Simulation summary

WTeS on Mo0.5W0.5S2 / r²SCAN+rVV10 with HSE06 band edges / conduction-band edge of the top layer above that of the bottom layer -0.355 eV
Ba3GeS5 (Pnma) / r²SCAN+rVV10 / specific heat capacity at constant volume cV (T = 298 K) 0.323 kJ/(kg K)
cubic Sc2O3 (Ia-3) / vdW-DF3-opt2 / unit-cell edge length a 9.825 Å [expt.: a = 9.844 Å (bixbyite)]
AlN, Al monovacancy adjacent to substitutional Mg on the Al site / HSE06 (remark: Mg_Al–v_Al(-4) may not be converged; Mg_Al–v_Al can rearrange into a lower defect; shallow levels aren't counted) / most negative stable charge state -4 e
TcAlC2 (P63/mmc), (0001) surface / r2SCAN / γ_surf 2.55 J/m²
Fe2Al3Si (Fd-3m) / BEEF-vdW / theoretical bandgap energy 0.00 eV
LiBaSbSe3 (Pbam) / r²SCAN+rVV10 / electron density-of-states effective mass 0.74 m0 / CB effective density of states at 300 K 1.6e+19 cm⁻³ / splitting between the lowest and second-lowest conduction bands 0.10 eV / hole mass 2.2 m0 / density of states effective mass of holes 3.3 m0 / effective valence band density of states (300 K) 1.5e+20 cm⁻³
Ba3Rh7P2 (R-3m) / r2SCAN / elastic constant C11 150 GPa / elastic constant C12 48.1 GPa / elastic constant C13 74.0 GPa / elastic constant C33 184 GPa / elastic constant C44 31.3 GPa / elastic constant C14 5.1 GPa
Rb2TeSe4 (C2/m) / r²SCAN+rVV10 / number of electrons in occupied 4p states per Rb atom 6.0 / occupied Rb 4p band centre relative to the VBM -10.89 eV / number of electrons in occupied 5s states per Te atom 1.9 / occupied Te 5s band centre relative to the VBM -10.72 eV / number of electrons in occupied 5p states per Te atom 3.8 / occupied Te 5p band centre relative to the VBM -2.77 eV
C30H20Cd3N14S12 (P-1) / r²SCAN+rVV10 / elastic constant C24 -3.2 GPa / elastic constant C25 -0.3 GPa / elastic constant C26 2.3 GPa / elastic constant C34 3.0 GPa / elastic constant C35 -1.2 GPa / elastic constant C36 -1.5 GPa
Sc3MgCu2 (P4/mmm) / r2SCAN / intrinsic resistivity at 300 K 39.0 micro-ohm cm
Ra2Mn(OH)6 (P21/c) / derived from displacements and Berry phases for the dielectric response (r²SCAN+U) / lowest IR-active phonon frequency 58 cm-1
TaWSeS3 (Pm) / r²SCAN+rVV10 / theoretical band gap including spin-orbit coupling 0.00 eV
ordered Hf0.5Ti0.5O2 (P2/c) / r2SCAN / energy above the hull (EAH) 17 meV/atom / cohesive energy (E_coh) 7.28 eV atom⁻¹ / mass per unit volume 7.67 g/cm³ / ΔEf with SOC -3.544 eV atom⁻¹ [expt.: HfTiO4 (Pbcn): density = 7.21 g/cm³; HfTiO4 (orthorhombic alpha-PbO2 type, disordered, Pbcn): formation enthalpy = -2034 kJ/mol, or -3.513 eV/atom (powder, 298 K, oxide-melt solution calorimetry with tabulated oxide enthalpies)]
Cu2HgGeSSe3 (Cm) / HSE06 / theoretical largest spacing between adjacent energy levels near the Fermi level 0.619 eV / theoretical occupied-unoccupied gap 0.619 eV
Cr5FeIr6 (Immm), 193Ir Mössbauer spectrum / r2SCAN / site-averaged isomer shift δIS (rel. to Ir metal) 1.08 mm/s
Cu2SiSeS2 (Imm2), S on Se's site, in the growth that favours it most / r²SCAN with HSE06 band edges / defect formation energy of the 0 charge state for EF at the valence band edge 0.15 eV / defect formation energy of the -1 charge state for EF at the valence band edge 1.88 eV / defect formation energy of the -2 charge state for EF at the valence band edge 3.49 eV
crystalline MoZrN2 on an a-Al2O3 substrate, interfacial oxygen 2 nm⁻² / r²SCAN with HSE06 band edges (remark: a learned potential made the glass; doubtful) / Schottky barrier to the valence band 4.052 eV
Tl2AgPu3O12 (C2/m) / r2SCAN / V/N 16.7 Å³/atom
K2MnU3O12 (R-3m) / HSE06 / theoretical bandgap energy 3.03 eV
Sr4GaSi3 (Pmm2), uniaxially strained by +0.5% along [001] / PBEsol / density of electronic states g(E) within roughly 0.2 eV on either side of the Fermi level 0.396 states/eV per atom / elastic strain energy 0.128 meV/atom / uniaxial stress (tension positive) 0.269 GPa
AuInTe2 (P1), ε_biax = +1.6% in the (001) plane, all other strains zero / PET-OMAD-S (machine-learned potential) / elastic strain energy 3.316 meV/atom / mean biaxial stress (tension positive) 1.046 GPa
Y2FeNi9 (Cmmm) / r2SCAN / elastic constant C44 69.5 GPa / elastic constant C55 79.7 GPa / elastic constant C66 65.9 GPa
WO2 (Pbcn) / r²SCAN+U / mass per unit volume 10.26 g/cm³ [expt.: WO2 (P21/c): density = 10.8 g/cm³]
NH4AgMoS4 (I-4) / r²SCAN+rVV10 / hole effective mass in the ab plane 6.8 m0 / mh* along c 0.82 m0
Ca6Ag16N (Im-3m) / r2SCAN / V/N 20.4 Å³/atom [expt.: volume = 20.36 Å³/atom (diffraction)]
TiNi2Cu (Pmmn), (010) surface, ending in half a plane of Ni over TiCu / r2SCAN / work function Φ 4.27 eV
Be2SnGeP4 (I-4) / r²SCAN+rVV10 / bulk modulus 86 GPa
CoRh6Ni (I4/mmm) / PET-OMat-S (machine-learned potential) / bulk modulus 216 GPa
KNi2In9 (P6/mmm) / r2SCAN / real permittivity ε′ at 633 nm -14 / imaginary permittivity ε″ at 633 nm 27
Sr2Rh5Ge4 (Fmmm) / r2SCAN / ⟨V_Bader⟩(Sr) 18.5 Å3 / ⟨V_Bader⟩(Rh) 20.6 Å3 / ⟨V_Bader⟩(Ge) 17.0 Å3
Ag2SiTe3 (Cm), Au substituting for Ag, 1 in 12 / r²SCAN+rVV10+SOC (remark: doubtful: it includes the strain energy of another functional's geometry) / substitutional energy 0.35 eV